First-principles data

When orthorhombic EuY₂TaO₇ (europium yttrium tantalum oxide) (Cmcm, #63) is calculated with r2SCAN, the Y-site Vzz is -8.74 ×10²¹ V/m², the EFG asymmetry (Y) is 0.90, the Ta-site Vzz is 31.5 ×10²¹ V/m², the EFG asymmetry (Ta) is 0.31, the Ta NQCC (absolute value) is 2413 MHz and the highest NQR transition frequency for Ta is 512 MHz.

We ran r2SCAN with HSE06 band edges on Ti substituting for Sn in rutile tin dioxide (Δμ at the growth limit of lowest defect ΔHf) and found that its defect formation energy at the valence band maximum (q = +2) is 0.22 eV, its defect formation energy at the valence band maximum (q = +1) is 0.01 eV and its defect formation energy at the valence band maximum (q = 0) is 0.36 eV.

When monoclinic Y₃Au₇Ge₄ (yttrium gold germanide) (C2/m, #12) is calculated with r2SCAN, the CIE L* is 80, the redness (a*) is -1, the CIELAB yellow-blue coordinate b* is 4 and the CIELAB chroma C* is 4.

We ran r2SCAN on BaFeN2 (Cmce) and found that its maximum zone-center phonon frequency without the nonanalytic correction is 773 cm^-1, its IR intensity ratio I_max/ΣI is 36 %, its IIR of the most intense line is 1205 km/mol per formula unit, its ΣI_IR/V (all modes) is 53.15 km/mol per Å³ and its frequency of the most intense IR-active mode is 754 cm^-1.

We ran r2SCAN+rVV10 on amorphous La38Nb34Hf28 oxide (remark: a learned potential made the glass) and found that its minimum thermal conductivity κ_min at 300 K from the Cahill model is 0.80 W/m-K, its Cahill-Pohl lower limit to the thermal conductivity at high T is 0.88 W/m-K, its longitudinal acoustic velocity is 4.59 km s⁻¹ and its transverse speed of sound is 2.33 km s⁻¹.

We ran r2SCAN on CaCuZn (Imm2) and found that its absorption cross section per particle volume (C_abs/V) for a small sphere immersed in water, 400 to 700 nm is 25 μm²/μm³ and its absorption cross section per particle volume (C_abs/V) for a small sphere immersed in water, 700 to 1350 nm is 4.7 μm²/μm³.

When hexagonal Ba₃AlN₃ (barium aluminum nitride) (P6₃/m, #176) (evaluated at temperature T = 300 K) is calculated with r2SCAN, the upper cut-off frequency enclosing 50% of the integrated spectral thermal conductivity κ(ω) for 100 nm grains is 46 cm^-1 and the upper cut-off frequency enclosing 90% of the integrated spectral thermal conductivity κ(ω) for 100 nm grains is 221 cm^-1.

When tetragonal CuFeI₄ (copper iron iodide) (I4̄, #82) is calculated with r2SCAN+U+rVV10, the in-plane (ab) electron effective mass is 3.6 m_0 and the conduction-band effective mass along c is 13 m_0.

We ran r2SCAN on a neutral Sc vacancy (8-fold site) in Sc3HfCu2 (P4/mmm) (24-atom cell) and found that its electronic density of states near the Fermi level (within about 0.4 eV) is 0.915 states/eV per atom.

We ran HSE06 on BaPt2P2 (I4/mmm) and found that its calculated band gap including spin-orbit coupling is 0.00 eV.

In experiments on C4H5N3O5 (P-1), the volume is 9.84 Å³/atom (170 K, diffraction). When triclinic C₄H₅N₃O₅ (P1̄, #2) is calculated with r2SCAN+rVV10, the volume per atom is 9.2 Å³ per atom.

We ran LDA+SOC on tetragonal Mn₂CuNiSe₄ (manganese copper nickel selenide) (P4̄2m, #111) and found that its magnetization M is 0.88 Bohr magnetons per atom.

When a random alloy of Sb0.75Bi1.25Se3 (Pnma) is calculated with r2SCAN+rVV10, the volume per atom is 28.2 Å³ per atom.

We ran r2SCAN+SOC on cubic MgNi₇ intermetallic (Fm3̄m, #225) and found that its spin part of the magnetisation is 0.56 T.

When trigonal AlBN₂ (P3m1, #156) (pressure: 5 GPa) is calculated with DD-r2SCANH, the calculated lowest direct band-gap energy E_dir is 7.481 eV.

When tetragonal ZrMo intermetallic (P4/nmm, #129) is calculated with r2SCAN, the CIE L* is 82, the redness (a*) is -1, the CIELAB yellow-blue coordinate b* is 3 and the CIELAB chroma C* is 3.